Hf5Au in Cmmm, No. 65 | PBEsol | atomic volume 20.4 A^3/atom
HfTaIn4 in P4/mmm, No. 123, under biaxial strain of -2% in the (001) plane | MACE-MPA-0 (machine-learned potential) | atomic volume 21.8 A^3/atom
K2TlNpBr6 in P21/c | r²SCAN+U | atomic volume 37.6 A^3/atom
In2Sb4Te9 in Cm | MACE-MPA-0+D3(BJ) (machine-learned potential) | atomic volume 31.0 A^3/atom
Ag2SnSiTe4 in Fmm2, No. 42 | r²SCAN+rVV10 | atomic volume 31.1 A^3/atom
CaHf8S16 in P-3m1, No. 164 | r²SCAN+rVV10 | atomic volume 22.8 A^3/atom
RbBC in P63/mmc, No. 194 | HSE06 | atomic volume 12.7 A^3/atom
Cu3SbSe4 in I-42m | r²SCAN+rVV10 | atomic volume 22.3 A^3/atom [lab value: volume 22.59 Å³/atom (diffraction)]
Sc2SbSe in R-3m, No. 166 | MACE-MPA-0 (machine-learned potential) | atomic volume 23.0 A^3/atom
MoIrCo5Al in Amm2, No. 38, under biaxial strain of -1.5% in the (100) plane | PBEsol | atomic volume 11.3 A^3/atom
Cu2ZnO4 in Fd-3m, No. 227 | r2SCAN | atomic volume 10.1 A^3/atom
Cs2PbSeSO8 in R3m, No. 160 | MACE-MPA-0 (machine-learned potential) | atomic volume 18.5 A^3/atom
Ba2NiGa7 in P-4m2, No. 115 | r2SCAN | atomic volume 21.5 A^3/atom
Ti in Ibam, No. 72 | PBEsol | atomic volume 16.7 A^3/atom [lab value: Ti (P63/mmc): volume 17.66 Å³/atom (diffraction)]
CaCuGe2O6 in P21/c, No. 14 | r²SCAN+U | atomic volume 11.8 A^3/atom [lab value: volume 11.70 Å³/atom (100 K, diffraction)]
YCuF6 in R-3, No. 148 | r2SCAN | atomic volume 13.7 A^3/atom
K15NaNi8O16 in P4/mmm, No. 123 | r²SCAN+U | atomic volume 19.3 A^3/atom
Ba12PdPt5 in C2/m | r²SCAN+rVV10 | atomic volume 44.5 A^3/atom
Ni3Pt4Cu in P4/mmm, No. 123, under an applied pressure of 10 GPa | r2SCAN (remark: doubtful) | atomic volume 12.7 A^3/atom
Zr2SnS2Se4 in P3m1, No. 156, -1.2% axial strain in the [11-20] direction | LDA | atomic volume 22.9 A^3/atom
Rb2PoBr2Cl4 in I4/m, No. 87 | r²SCAN+rVV10 | atomic volume 31.8 A^3/atom
CsSrTiF6 in Imma, No. 74 | r²SCAN+U | atomic volume 18.0 A^3/atom
CrV2Te6 in C2/m, No. 12 | r²SCAN+rVV10 | atomic volume 26.0 A^3/atom
Zr3NO in R-3, No. 148 | PBEsol | atomic volume 14.1 A^3/atom